r2SCAN meta-GGA predicts that NbV5Cr6 [Immm] has an energy above hull of 80 meV/atom, a cohesive energy of 4.16 eV/atom, a states at Fermi level of 0.98 per eV per atom, an unenhanced Sommerfeld coefficient of 27.7 mJ/(mol K²) and a density of 6.90 g/cm³.
r2SCAN, harmonic, at constant volume gives Gd3GaO [Pm-3m] a harmonic heat capacity at 298 K by r2SCAN of 116.5 J/(mol K).
PBEsol, harmonic, at constant volume gives Au a harmonic heat capacity at 298 K by PBEsol of 24.5 J/(mol K). Experiment gives it a heat capacity of 25.4 J/(mol K) (298.15 K, evaluated compilation).
PBEsol+DMFT gives a (110) film of WIr3Co2 (about 8 Å thick (on the ordered crystal's own axes)) an electronic heat capacity coefficient γ of 38.406 mJ/(mol K²).
r2SCAN+rVV10 predicts that Mg2TeS [I-42d] has an isochoric heat capacity (50 K) of 26.4 J/(mol K), an isochoric heat capacity (100 K) of 53.6 J/(mol K), an isochoric heat capacity (200 K) of 81.6 J/(mol K), an isochoric heat capacity (298 K) of 90.8 J/(mol K), an isochoric heat capacity (600 K) of 97.2 J/(mol K) and an isochoric heat capacity (1000 K) of 98.8 J/(mol K).
r2SCAN meta-GGA gives Sc5Mg5Ag2 [C2/m] an energy above hull of 80 meV/atom, a cohesive energy of 2.91 eV/atom, a states at Fermi level of 0.88 per eV per atom, an unenhanced Sommerfeld coefficient of 25.1 mJ/(mol K²) and a density of 3.46 g/cm³.
r2SCAN meta-GGA gives Y4Co16B3C [P-6m2] an energy above hull of 84 meV/atom, a cohesive energy of 5.10 eV/atom, a states at Fermi level of 0.69 per eV per atom, an unenhanced Sommerfeld coefficient of 38.9 mJ/(mol K²) and a density of 7.62 g/cm³.
r2SCAN+DMFT at 600 K with a fixed double counting gives TiNiPt6 [P4/mmm] a magnetic ions' share of the states at the poorer edge of the gap by DMFT, taken as 0 if there is no gap or a wide band sets it of 0.00 % and an electronic heat capacity coefficient by DMFT of 23.44 mJ/(mol K²).